First-principles data

Calculations on Cl6CsTlV (C2, no. 5) with r²SCAN+U+rVV10 shifted to the HSE06 gap yield a long-wavelength refractive index of 2.03, an electronic part of the relative permittivity (ε_el) of 4.11, a refractive index n (λ = 589 nm) of 2.12, a birefringence in the long-wavelength limit of 0.284, a refractive-index anisotropy at 589 nm of 0.479 and a direct absorption onset at α = 1 μm⁻¹ of 1.72 eV.
Calculations on Cl6HgPuTl2 (R3, no. 146) with r²SCAN+U yield a mean net atomic charge of Tl from Bader analysis of 0.78 e, a mean net atomic charge of Hg from Bader analysis of 0.04 e, a mean net atomic charge of Pu from Bader analysis of 2.29 e and a mean net atomic charge of Cl from Bader analysis of -0.65 e.
Calculations on F6HfSr (Fm-3m, no. 225) with a hybrid's calculation of manganese's light (HSE06 ΔSCF on r²SCAN+U's structure, scaled to measurement) yield a luminescence energy of divalent manganese of 2.49 eV.
With r²SCAN+rVV10, we obtain for BiS3Sc (Pnma, no. 62) (elements: metals) a minimum anti-site pair energy of 1.09 eV.
Calculations on the (11-2) surface of Hf4CuSi4 (C2/m) with DFT (r2SCAN) yield a work function φ of 4.41 eV.
Calculations on Se8TaW3 (Imm2, no. 44) (+0.5% uniaxial strain parallel to [100]) with r²SCAN+rVV10 yield a mean density of states in a window of roughly ±0.4 eV centred on E_F of 0.253 states/eV per atom.
With DFT (r2SCAN), we obtain for F3TlYb (Pm-3m, no. 221) (lattice fixed to that of CsYbF3) an onset of the high-absorption region (α ≥ 10/μm) of 5.084 eV, a R(589 nm) of 7.434 %, a refractive index n (λ = 589 nm) of 1.750, an extinction coefficient at 589 nm of 0.000, a refractive index n (λ = 193 nm) of 2.182 and an extinction coefficient at 193 nm of 0.892.
With DFT (r2SCAN), we obtain for FeLaSi2 (P-1, no. 2) a Si 3p orbital occupancy per atom of 2.9 and a DOS-weighted average of E − E_F over occupied Si 3p states of -3.27 eV.
With r²SCAN+rVV10, we obtain for HfSiS (001) deposited on LaCuOS (001) (remark: this method failed a lab check: work of separation) an interfacial work of separation of 0.89 J m-2.
With DFT (r2SCAN), we obtain for Pd5Ag2Au2 (P-1) a L* (CIELAB colour) of 81, an a* coordinate in CIELAB color space of 0.00, a CIELAB b* of 5 and a chroma C* of 5.
With WC, we obtain for Sn2TaTi3 (P-3m1, no. 164) (remark: doubtful: it includes the strain energy of another functional's geometry) a ΔH_f of -0.35 eV per atom.
With rVV10, we obtain for PCl2Br (P1) a ρ of 2.516 g/cm³, a mean NN distance of 2.148 angstrom, a cell length a of 4.277 angstrom, a cell length b of 5.415 angstrom, a c of 6.145 angstrom and an average distance from the P site to its 3 nearest neighbors of 2.165 angstrom.